Crystal & Space group & Case & expt. & Method & Result \\
\hline
Sn2Pb3Si3 & No. 38 & (001)-plane biaxial strain: +1.5% & - & r²SCAN & lattice parameter a 4.444 Å; lattice parameter b 9.087 Å; unit cell dimension c 12.57 Å; crystallographic density Dx 6.172 g/cc; mean nearest-neighbour distance 2.696 Å; shortest Pb–neighbor distance in the first coordination shell 2.669 Å \\
Rb2SbF5 & Cmcm & - & - & r²SCAN & lattice parameter a 6.401 Å; lattice parameter b 13.67 Å; unit cell dimension c 6.819 Å; crystallographic density Dx 4.315 g/cc; mean nearest-neighbour distance 2.248 Å; average bond length from Rb to its 5 closest atoms 2.868 Å \\
AuCl3 & P21/c & at 1.5 GPa & AuCl3 (P21/c): a = 6.57, b = 11.04, c = 6.44 Å (X-ray cell quoted from Acta Cryst. 11, on the paper's own axes); AuCl3 (P21/c) at ambient pressure: density = 4.7 g/cm³ & r²SCAN+D3(BJ) & lattice parameter a 6.234 Å; lattice parameter b 10.72 Å; unit cell dimension c 6.075 Å; crystallographic density Dx 5.298 g/cc; mean nearest-neighbour distance 2.282 Å; shortest Cl–neighbor distance in the first coordination shell 2.258 Å \\
CClF3 & Cmc21 & at 2 GPa & - & HSE06+D3 & lattice parameter a 6.812 Å; lattice parameter b 9.216 Å; unit cell dimension c 4.522 Å; crystallographic density Dx 2.444 g/cc; mean nearest-neighbour distance 1.411 Å; shortest F–neighbor distance in the first coordination shell 1.332 Å \\
layered perovskite Sr2MoO4 & - & - & a = 3.917, c = 12.859 Å (K2NiF4 type, tetragonal, powder X-ray diffraction) & r²SCAN & lattice parameter a 3.901 Å; unit cell dimension c 12.95 Å; crystallographic density Dx 5.651 g/cc; mean nearest-neighbour distance 2.135 Å \\
auricupride (Cu3Au) & - & - & a = 3.74 Å (ordered cubic) & PBEsol & lattice parameter a 3.713 Å \\
CsLi2Cl3 & P-4m2 & - & - & HSE06 & lattice parameter a 4.049 Å; unit cell dimension c 9.379 Å; crystallographic density Dx 2.734 g/cc; mean nearest-neighbour distance 2.594 Å; average bond length from Cl to its 2 closest atoms 2.421 Å \\
RbAgZnSe2 & No. 12 & substitutional nickel on the silver site (NiAg), substitution level 1/6 & - & r²SCAN & lattice parameter a 6.009 Å; lattice parameter b 13.99 Å; unit cell dimension c 6.559 Å; mean distance between the dopant and its 2 nearest neighbours 2.287 Å; ΔV_atom/V_atom -1.602 % \\